DFT results

Calculations on C11H15ClN4O [P-1] with r²SCAN+rVV10 yield a formation energy of -0.19 eV per atom.
With r²SCAN+rVV10, we obtain for mercury cadmium selenide (HgCd2Se3) [Cc] an electrons per atom (filled shells, Hg 5d) of 10, a band centre from the valence band top (filled shells, Hg 5d) of -6.33 eV, an electrons per atom (filled shells, Cd 4d) of 10, a band centre from the valence band top (filled shells, Cd 4d) of -8.02 eV, an electrons per atom (filled shells, Se 4p) of 5.1 and a band centre from the valence band top (filled shells, Se 4p) of -2.18 eV.
With DFT-r2SCAN, we obtain for the Ti-V-Mn compound TiVMn2 [P4/mmm] an absorption of a small sphere in water (400 to 700 nm) of 12 μm²/μm³ and an absorption of a small sphere in water (700 to 1350 nm) of 5.4 μm²/μm³.
Calculations on boron nitride (BN) [P-6m2] (uniaxial strain ∥ [0001]: +1.5%) with rVV10 (remark: without LO-TO splitting) yield a highest zone-center phonon of 1328 cm⁻¹. In experiments on unstrained BN (hexagonal, AA' stacking, P63/mmc), the highest zone-centre phonon is 1367 cm⁻¹ (infrared spectroscopy).
With SCAN+rVV10, we obtain for Ti2Fe2Ir2SnAl [P-4m2] a magnetic moment of 0.13 μB per atom.
Calculations on a (110) slab of lanthanum osmium oxide (La3Os2O10) [C2/m] (top layer half a plane of La, then O and O, from the bulk band edges) with DFT-HSE06 yield a surface ionization energy of 4.32 eV.
Calculations on LiSb3Te2 [P-3m1] with r²SCAN+rVV10 yield a magnetic moment of 0.00 μB per atom.
With DFT-r2SCAN, we obtain for TlCoNbSe3 [P21/m] a mean Bader basin volume (Tl) of 30.1 Å³, a mean Bader basin volume (Co) of 12.6 Å³, a mean Bader basin volume (Nb) of 13.6 Å³ and a mean Bader basin volume (Se) of 27.7 Å³.
With r²SCAN+U shifted to the HSE06 gap, we obtain for actinium tungsten oxide (Ac3WO7) [Cmcm] a refractive index at long wavelengths of 2.15, an electronic permittivity of 4.61, a refractive index at 589 nm of 2.21, a birefringence at long wavelengths of 0.033, a birefringence at 589 nm of 0.040 and an onset of direct absorption at 1 per μm of 1.78 eV.
Calculations on ordered Rb1.5K0.5RhO3 [C2/m] with r²SCAN shifted to the HSE06 gap yield a theoretical onset above band gap of 0.04 eV, an onset of direct absorption at 10 per μm of 2.14 eV, a direct absorption at 589 nm of 0.00 per μm and an efficiency of an ideal solar cell 0.5 μm thick by direct absorption of 7.5 %.
With r²SCAN+rVV10, we obtain for monoclinic gallium telluride a volume of 30.4 Å³ per atom. As measured, it has a volume of 29.94 Å³/atom (diffraction).
With DFT-r2SCAN, we obtain for Al2GeTe [I-42d] an electronic permittivity by r2SCAN of 10.02.